HSE06 with spin–orbit coupling predicts that Si0.15625Ge0.84375/Si0.625Ge0.3125Sn0.0625 on Si0.25Ge0.75(110) has a conduction-band edge of Si₀.₆₂₅Ge₀.₃₁₂₅Sn₀.₀₆₂₅ above that of Si₀.₁₅₆₂₅Ge₀.₈₄₃₇₅ of -0.258 eV, a valence-band edge of Si₀.₁₅₆₂₅Ge₀.₈₄₃₇₅ above that of Si₀.₆₂₅Ge₀.₃₁₂₅Sn₀.₀₆₂₅ of 0.292 eV, a computed band gap E_g of Si₀.₁₅₆₂₅Ge₀.₈₄₃₇₅ of 0.885 eV and a computed band gap E_g of Si₀.₆₂₅Ge₀.₃₁₂₅Sn₀.₀₆₂₅ of 0.919 eV.

DFT-r2SCAN gives LaRh₄Sn₆ in I-42m (remark: metallic, and in good metals electrons carry most of the heat) a Pugh's ductility index (B/G) of 2.13, a longitudinal wave speed c_L of 4.63 km s⁻¹, a shear wave velocity of 2.49 km s⁻¹, an average elastic wave velocity v_m of 2.78 km s⁻¹, a T_Debye of 297 K and a glass limit of κ_lat of 0.69 W/mK.

r2SCAN with HSE06 band edges gives Al₂O₃ with a Pt₃Fe overlayer (remark: a learned potential made the glass; doubtful) a p-type Schottky barrier of 3.24 eV.

DFT-HSE06 predicts that a neutral C vacancy (V(C)) in Si₇C₂Ge₅ in C2 (calculated in a cell of 56 atoms) has an average outward displacement of the defect's nearest neighbors of -0.091 Å and a max. displacement of host atoms of 0.423 Å.

DFT-r2SCAN predicts that Zr₂Ga₃ in Fdd2 has an EPC constant λ of 0.36, a percentage of the electron-phonon coupling constant λ from the three lowest branches of 19 %, a superconducting transition temperature of 0.14 K, an anisotropic T_c of 0.16 K, a T_c^McMillan of 0.15 K and a Tc (Allen-Dynes) of 0.16 K.

DFT-r2SCAN gives Ruddlesden-Popper Ca₃Ti₂O₇ (100) (remark: on (100), nearest to Ca and O) a r²SCAN barrier height ΔE‡ for dissociating adsorbed H₂ of 0.19 eV, an E_a(H₂(g) dissociative adsorption, r2SCAN) of 0.079 eV and a transition-state (TS) energy for H₂ splitting at the r2SCAN level of 0.08 eV.

r2SCAN+rVV10 predicts that Te₂SO₇ in Pmn2₁ has a computed band gap of the nonpolar reference structure of 1.17 eV.

DFT-HSE06 predicts that W₃Te₂Se₄ in C2/c has a computed energy band gap of 1.42 eV.

r2SCAN+rVV10 with HSE06 band edges gives IrTe₂/1L PdSe₂ (remark: this method failed a lab check: a barrier's change between two contacts, against spectra) an n-type Schottky barrier of 1.187 eV and a p-type Schottky barrier of 1.058 eV.

DFT (LDA) gives Rh₆IrPt in P4/mmm (m/n superlattice, m = 1, n = 1) a computed energy band gap of 0.00 eV.

DFT-r2SCAN predicts that MgCuIn3 in P21/c has a Bader volume averaged over Mg sites of 6.7 Å3, a Bader volume averaged over Cu sites of 19.6 Å3 and a Bader volume averaged over In sites of 26.2 Å3.

r2SCAN+rVV10 gives C₂₄H₂₆N₄O₆S₂ in P-1 a shear modulus of 4.8 GPa, a Young's modulus of 12.9 GPa, a lateral contraction ratio ν of 0.34, a density ρ of 1.54 g/cc, an incompressibility K of 12.7 GPa and a universal anisotropy factor A_U of 13.

r2SCAN+U predicts that BaMo2(P2O7)2 in C2/c has a bulk elastic modulus of 62 GPa.

DFT-r2SCAN gives PdZn₄ in Cmmm an EFG V_zz (Pd) of -5.74 ×10²¹ V/m², a η_Q(Pd) of 0.40, a magnitude of the Pd quadrupole coupling constant of 91.5 MHz and a maximum palladium nuclear quadrupole resonance (NQR) frequency of 26.7 MHz.

DD-RSH-CAM gives a Mg-for-Sc substitution (Mg(Sc)) in CsScMo₂O₈ in P-3m1 (remark: further charges may be stable) an acceptor ionization energy (-/0) of 2.65 eV and a trap depth E_c − E_t (-/0) of 4.97 eV.

In the lab, Bi2TeSe2 (R-3m) shows a highest zone-centre phonon of 159 cm⁻¹ (rhombohedral tetradymite-type, 300 K, polarised micro-Raman). r2SCAN+rVV10 predicts that tetradymite-type Bi₂TeSe₂ (remark: without LO-TO splitting) has a highest Γ-point phonon frequency of 171 cm-1.

OFR2 predicts that a neutral Ta-on-Mo antisite defect (Ta(Mo)) in TiTaMo₂Co₁₂ in P-6m2 (calculated in a cell of 48 atoms) has a density of states N(E) averaged over approximately E_F ± 0.4 eV of 0.954 states/eV per atom.

r2SCAN with HSE06 band edges predicts that S vacancy in Bi3In4S10 in P-1 (site 2i at 0.37 0.52 0.9, in the growth that favours it most) (remark: further charges may be stable) has a formation energy E_f of the defect with charge +4 for a Fermi level at the top of the valence band of -1.89 eV, a formation energy E_f of the defect with charge +3 for a Fermi level at the top of the valence band of -1.07 eV, a formation energy E_f of the defect with charge +2 for a Fermi level at the top of the valence band of -0.47 eV, a formation energy E_f of the defect with charge +1 for a Fermi level at the top of the valence band of 0.47 eV, a formation energy E_f of the defect with charge 0 for a Fermi level at the top of the valence band of 0.90 eV and a formation energy E_f of the defect with charge -1 for a Fermi level at the top of the valence band of 2.04 eV.

DFT-r2SCAN predicts that Sc₅SiSe₅ in C2/m has a shear modulus of 50 GPa and a Young's modulus of 123 GPa.

HSE06 with spin–orbit coupling predicts that electron carriers in NaLuS₂ in R-3m has a peak thermoelectric power factor per relaxation time at 300 K of 13 ×10¹⁰ W/(m K² s), a peak thermoelectric power factor per relaxation time at 600 K of 35 ×10¹⁰ W/(m K² s) and a peak thermoelectric power factor per relaxation time at 900 K of 63 ×10¹⁰ W/(m K² s).

DFT-r2SCAN gives La₃Co₇Al₂ in R-3m a Bader volume averaged over La sites of 20.3 Å3, a Bader volume averaged over Co sites of 16.7 Å3 and a Bader volume averaged over Al sites of 9.2 Å3.

DFT-HSE06 predicts that Mn at an interstitial site (Mnᵢ) in monoclinic HfO₂ in P2₁/c has a ZPL (e⁻ capture at q = +3) of 3.54 eV, an E_rel (e⁻ capture at q = +3) of 1.07 eV, an average vibrational quantum for electron capture by a centre of charge +3 of 61 meV, a lower limit of the Huang-Rhys parameter for electron capture at q = +3 of 17.5, a configuration-coordinate crossing-point barrier for electron capture by the +3 charge state of 1.44 eV and an emission peak energy for radiative electron capture in charge state +3 of 2.48 eV.

DFT-HSE06 gives stannite CuZn₂GaSe₄ an atomic volume of 22.7 Å3/atom.

r2SCAN+rVV10 with HSE06 band edges predicts that AlP(110)/CuAlS₂(110), lattice match 2 has a valence-band edge of AlP above that of CuAlS₂ of 0.293 eV and a conduction-band edge of AlP above that of CuAlS₂ of -0.578 eV.

r2SCAN+U gives Cs2KFeF6 in Fm-3m a Pugh's ductility index (B/G) of 2.02, a longitudinal wave speed c_L of 3.95 km s⁻¹, a shear wave velocity of 2.16 km s⁻¹, an average elastic wave velocity v_m of 2.41 km s⁻¹, a T_Debye of 271 K and a glass limit of κ_lat of 0.66 W/mK.

r2SCAN+rVV10 gives amorphous Sn₀.₀₅Ge₀.₂₂Sb₀.₁₄Se₀.₅₉ (remark: a learned potential made the glass) a Born effective charge averaged over Ge atoms of 2.38 e, a Born effective charge averaged over Sb atoms of 2.59 e, a Born effective charge averaged over Se atoms of -1.76 e and a Born effective charge averaged over Sn atoms of 2.92 e.

DFT-HSE06 predicts that AgCu₂PSe₄ (100) in I-42m (14.3-Å-thick slab) has a surface electron affinity (EA) of 4.21 eV.

r2SCAN+rVV10 predicts that MgSn₂Sb₂ in Cmc2₁ has a nearest-neighbour Mg–Sb distance of 2.90 Å and a nearest-neighbour Sn–Sb distance of 3.04 Å.

r2SCAN+rVV10 gives BaSc₂P₂ in I4/mmm an imaginary part of the dielectric constant due to interband transitions at 0.5 eV of 19, an imaginary part of the dielectric constant due to interband transitions at 0.75 eV of 23, an imaginary part of the dielectric constant due to interband transitions at 1 eV of 13, an imaginary part of the dielectric constant due to interband transitions at 1.25 eV of 7.8, an imaginary part of the dielectric constant due to interband transitions at 1.5 eV of 2.6 and an imaginary part of the dielectric constant due to interband transitions at 2 eV of 4.8.

In experiments on MnF2 (P42/mnm), the density is 3.98 g/cm³ (single crystal). In experiments on MnF2 (rutile, P42/mnm), the shear modulus is 30.8 GPa (298 K, Hill average from single-crystal elastic constants, ultrasonic pulse), the Poisson's ratio is 0.343 (298 K, Hill average from single-crystal elastic constants, resonance) and the bulk modulus is 89.81 GPa (298 K, adiabatic, Hill average from single-crystal elastic constants, ultrasonic pulse). r2SCAN+U gives fluorite-type MnF₂ a shear modulus of 37.3 GPa, a Young's modulus of 101 GPa, a lateral contraction ratio ν of 0.35, a density ρ of 4.46 g/cc, an incompressibility K of 116 GPa and a universal anisotropy factor A_U of 2.6.

r2SCAN with spin–orbit coupling predicts that KLiTlBr₃ in P2₁/m has a valence-band spin splitting Δ_v of 0.00 meV, a valence-band spin-splitting strength α_v of 0.00 eV Å, a conduction-electron spin splitting of 0.00 meV and a coefficient α of the linear-in-k spin splitting in the conduction band of 0.00 eV Å.

r2SCAN with spin–orbit coupling predicts that holes in the valence band of Cu₂ZnSnSeS₃ in P1 (remark: The undoped crystal's own electrons and holes change the coefficient by 10 μV/K or more up to 10¹⁹ per cm³ at 600 K and up to 10¹⁹ at 900 K, and the second set's often at heavier doping and lower temperature too. Those values, of which some even have their sign reversed, hang on the gap, and on giving electrons and holes the same relaxation time. r2SCAN usually makes a gap too narrow. HSE06 gives these bands a gap of 1.16 eV) has a maximum PF/τ at 300 K with a Seebeck coefficient of at least 100 μV/K in magnitude of 16 ×10¹⁰ W/(m K² s).